Computed values

[DFT (PBEsol)] gamma-CuTi-type ZrAg, at 3 GPa: cell length a = 3.422 Å, unit-cell parameter c = 6.466 Å, density = 8.733 g/cc, average nearest-neighbor distance ⟨dNN⟩ = 2.856 Å, shortest bond length from Zr to its first coordination sphere = 2.883 Å, longest Zr–neighbour distance in the first coordination sphere = 3.431 Å; vs lab value: ZrAg (P4/nmm) at ambient pressure: a = 3.468, c = 6.603 Å (diffraction)
[rev-vdW-DF2] ordered TiCl₁.₅I₁.₅ [Amm2, orthorhombic]: cell length a = 5.945 Å, b-axis lattice constant = 11.66 Å, unit-cell parameter c = 6.931 Å, density = 4.028 g/cc, average nearest-neighbor distance ⟨dNN⟩ = 2.551 Å